At the r2SCAN level, ZnTe–CdTe alloy (1% CdTe) doped with As to 10^17.5 cm⁻³ and grown at 700 °C at anion share 0.5 (remark: in holes, at the solubility limit) shows a log₁₀(doping limit/cm⁻³) of 19.78.
At the vdW-DF-cx level, Pd4Au3Ag2In3(010) in No. 44 (film thickness 18.9 Å) (remark: doubtful: it includes the strain energy of another functional's geometry) shows a surface energy per unit area of 1.45 J/m².
According to DFT-PBEsol, Ru2Al3 in No. 139 has a heat of formation of -0.68 eV atom⁻¹.
According to PBE0@PBE, rock-salt strontium monotelluride in No. 225 has a calculated energy band gap of 3.07 eV. Experimentally, SrTe (Fm-3m) has a smallest direct gap of 3.6 eV (optical spectroscopy).